Values from experiment

As measured, CdP2 (P43212, Z = 8) is found to have a conventional cell volume of 550 Å³.